compound, symmetry, system, theory, result, measured
rhombohedral KLuS2 (potassium lutetium sulfide), R-3m, -, DFT-HSE06, computed direct band gap 4.22 eV, -
trigonal Rh2Li2Se3S, P3m1, -, r2SCANh, computed direct band gap 1.69 eV; theoretical density 5.84 g/cm3, -
Ga(NH2)Te, Cmc21, -, HSE06+D3, computed direct band gap 3.12 eV; theoretical density 4.55 g/cm3; decomposition energy (negative if stable) -30 meV atom⁻¹, -
Ca2FeIrO6, P21/c, -, r2SCAN+rVV10, computed direct band gap 0.20 eV, -
monoclinic Sn2SiF8, C2, -, DFT-HSE06, computed direct band gap 6.09 eV, -
orthorhombic KIBr2Cl2, Fmmm, -, r2SCAN+rVV10, computed direct band gap 1.98 eV, -
cubic Cs2GeF6 (caesium hexafluorogermanate), Fm-3m, -, DFT-r2SCAN, computed direct band gap 7.37 eV, -
tetragonal BeCdF4, I41/amd, -, DFT-HSE06, computed direct band gap 7.39 eV, -
AuCl, P21/m, -, DFT-HSE06, computed direct band gap 3.41 eV, -
iridarsenite (iridium diarsenide), P21/c, -, DFT-HSE06, computed direct band gap 1.58 eV, -
tetragonal CoSrK2H5, I4mm, -, DFT-HSE06, computed direct band gap 0.78 eV, -
orthorhombic VNbCs2O6, Pmc21, spin-paired calculation, DFT-r2SCAN, computed direct band gap 3.75 eV, -
orthorhombic NbSBr, Imm2, -, DFT-HSE06, computed direct band gap 0.85 eV, -
Na3Bi2(PO4)3, P63/m, -, HSEsol, computed direct band gap 5.05 eV; computed SOC-corrected band gap 3.96 eV; theoretical density 4.74 g/cm3; decomposition energy (negative if stable) 51 meV atom⁻¹, -
Ge2TeSe, R3m, -, r2SCAN+rVV10, computed direct band gap 0.71 eV, -
monoclinic CaBrO4Cl, C2, -, DFT-r2SCAN, computed direct band gap 2.14 eV, -
AlSiCN, P3m1, -, DFT-HSE06, computed direct band gap 5.43 eV, -
tetragonal LiNaS, P4/nmm, -, DFT-HSE06, computed direct band gap 4.26 eV, -
orthorhombic GeF2 (germanium(II) fluoride), Pnma, -, DFT-HSE06, computed direct band gap 5.88 eV, -
ScBiPo3, C2/m, -, DFT-HSE06, computed direct band gap 0.80 eV, -
orthorhombic TcRbClF4, Ima2, -, DFT-r2SCAN, computed direct band gap 1.91 eV, -
tetragonal Hg2GeTe4, I-42m, -, DFT-HSE06, computed direct band gap 1.15 eV, "Hg2GeTe4 (I-4): band gap = 0.4 eV (polycrystal, Goldsmid-Sharp estimate from the measured Seebeck maximum)"
NaCuMn2O6, P63/mcm, -, DFT-r2SCAN, computed direct band gap 1.67 eV, -
PbTe2, P3m1, -, DFT-r2SCAN, computed direct band gap 0.42 eV, -